First-principles data

Cr4SnSe8 (R-3m) was studied in r2SCAN, where its bulk modulus B equals 42 GPa.
Within r²SCAN+rVV10, C4H4O4Pb (P21/c) is found to have a bulk modulus B of 24 GPa.
Within SevenNet-l3i5+D3(BJ) (machine-learned potential), LuScH2Br4 (P-6) is found to have a bulk modulus B of 37 GPa.
BaBiPO6 (P312) was studied in PBEsol, where its bulk modulus B equals 100 GPa.
MnNi2Al5 (I4/mmm) was studied in r2SCAN, where its bulk modulus B equals 128 GPa.
Within r2SCAN, Ir2Al9 (P21/c) is found to have a bulk modulus B of 124 GPa.
Within r2SCAN, ordered ScMg0.2Zn0.8 (P4/mmm) is found to have a bulk modulus B of 72 GPa.
Within PET-MAD-S 1.6 (machine-learned potential), La2HfRh4Si3 (P-4m2) is found to have a bulk modulus B of 127 GPa.
Pr2Zr2O5S2 (I4/mmm) was studied in MACE-MPA-0 (machine-learned potential), where its bulk modulus B equals 122 GPa.
Within r²SCAN+U, Sr16Mn8O29 (P1) is found to have a bulk modulus B of 114 GPa.
ScMg5Rh6 (Cmmm) was studied in r2SCAN, where its bulk modulus B equals 131 GPa.
CaMg14VO16 (P4/mmm) was studied in r²SCAN+U, where its bulk modulus B equals 162 GPa.
Measurements on Al2Si2O5(OH)4 (P1) find a bulk modulus of 66.39 GPa (powder, synchrotron X-ray diffraction in a diamond anvil cell to 3 GPa). Within r²SCAN+rVV10, Al2Si2O5(OH)4 (Cc) is found to have a bulk modulus B of 58 GPa.
ScMgPdPt (F-43m) was studied in r2SCAN, where its bulk modulus B equals 127 GPa.
BaAlInSe2Te2 (Ama2) was studied in PET-MAD-S 1.6 (machine-learned potential), where its bulk modulus B equals 24 GPa.
YSc5Al4 (P4/mmm) was studied in r2SCAN, where its bulk modulus B equals 69 GPa.
KOH·H2O (P21/c) was studied in r2SCAN, where its bulk modulus B equals 28 GPa.
ZnAl2Te4 (I-4) was studied in r²SCAN+rVV10, where its bulk modulus B equals 37 GPa.
BaMn3O6 (C2/m) was studied in r²SCAN+U, where its bulk modulus B equals 134 GPa.
Co4Au5 (I4/mmm) was studied in r2SCAN, where its bulk modulus B equals 156 GPa.
In experiments on Zr (P63/mmc), the bulk modulus is 95.3 GPa (hcp, 298 K, self-consistent average of single-crystal elastic constants). Within r²SCAN+D3, α-Zr (P63/mmc) is found to have a bulk modulus B of 97 GPa.
Within r²SCAN+rVV10, Ba3La2YTe6 (C2/m) is found to have a bulk modulus B of 46 GPa.
Within r2SCAN, MoIr2Al8 (Immm) is found to have a bulk modulus B of 160 GPa.
ScMgZn (P63/mmc) was studied in r2SCAN, where its bulk modulus B equals 65 GPa.
Within r2SCAN, ScRhAl (Pnma) is found to have a bulk modulus B of 130 GPa.
Within r2SCAN, Sc3AuN (Imma) is found to have a bulk modulus B of 129 GPa.
W2Mo2Re (I4/mmm) was studied in PBEsol, where its bulk modulus B equals 318 GPa.
Within r²SCAN+rVV10, La2YP3 (P-3m1) is found to have a bulk modulus B of 82 GPa.
Ti4WV3C4 (R3m) was studied in PET-OMAD-S (machine-learned potential) (remark: doubtful: the cell is unstable against strain in DFT), where its bulk modulus B equals 173 GPa.
Within r2SCAN, ordered ZrSn0.5Si1.5 (C2221) is found to have a bulk modulus B of 121 GPa.
Within r²SCAN+U, MgMn5O9F (P1) is found to have a bulk modulus B of 74 GPa.
TiIr3Al2 (P4/mmm) was studied in r2SCAN, where its bulk modulus B equals 250 GPa.